BaRh2 (Imma) was studied in r²SCAN, where its volume equals 22.3 A^3/atom.
In experiments on InSb (F-43m), the band gap is 0.18 eV (cubic, 300 K). Within PBEsol0, zinc-blende indium antimonide (remark: doubtful: the run may have ended in a false, metastable or unconverged electronic or spin state) is found to have a calculated E_gap of 0.00 eV.
C4HfTa3 (Pm-3m) was studied in PET-MAD-S 1.6 (machine-learned potential), where its isotropic shear modulus μ (Hill approximation) equals 151.4 GPa, its VRH-averaged elastic modulus E equals 378.3 GPa, its elastic modulus C11 equals 599.5 GPa, its elastic modulus C12 equals 77.85 GPa, its elastic modulus C44 equals 103.5 GPa and its Poisson's ratio (Hill) equals 0.249.
Experimentally, BiI3 (R-3) has a smallest direct gap of 1.96 eV (single crystal, spectroscopic ellipsometry) and a density of 5.78 g/cm³ (hexagonal, 298 K). rhombohedral bismuth triiodide was studied in HSE06+D3, where its calculated minimum direct band gap equals 3.05 eV, its theoretical density equals 6.08 g/cm³ and its energy relative to competing phases equals -145 meV atom⁻¹.
O3Rb2Sn2 (R-3m) (+1% biaxial strain in the (0001) plane, other dimensions held) was studied in GGA-PBE (remark: doubtful: the differences between the cells may be largely numerical noise or rounding), where its harmonic mean of the directional hole effective masses equals 0.261 m_e.
HfMoSb4 (Cm) was studied in PBEsol, quasi-harmonic to first order, where its orientationally averaged linear TEC α at T = 300 K (GGA-PBEsol) equals 8.8 ppm/°C, its linear thermal expansivity α averaged from 300 K to 1000 K using the PBEsol functional equals 9.1 ppm/°C and its mode-averaged Grüneisen parameter at 300 K calculated with the PBEsol functional equals 1.46.
La2Au2InBi (I-42d) was studied in GGA-PBE, where its net spin moment equals 0.00 μ_B/atom.
Within r²SCAN+rVV10, HgAl2Te4 (C2/m) is found to have an energy cost of exfoliation per unit area (ΔE_exf) of 20.2 meV/Å².
I2Sn2Te (R-3m) was studied in r²SCAN+rVV10, where its εs equals 91.5.
Within PET-OMAD-S (machine-learned potential), GeLaLi (P6_3mc) is found to have an enthalpy of formation of -0.69 eV per atom.
Within GGA-PBE, rhombohedral Ba2BiO6Sb is found to have a theoretical density of 7.20 g/cm³, an energy relative to competing phases of -28 meV atom⁻¹ and an atomization energy per atom of 4.78 eV per atom.
wurtzite indium nitride (-0.8% biaxial strain in the (0001) plane) was studied in PET-OMat-S (machine-learned potential), where its total energy per atom referenced to zero strain equals 1.488 meV atom⁻¹ and its mean biaxial stress (tension positive) equals -1.899 GPa.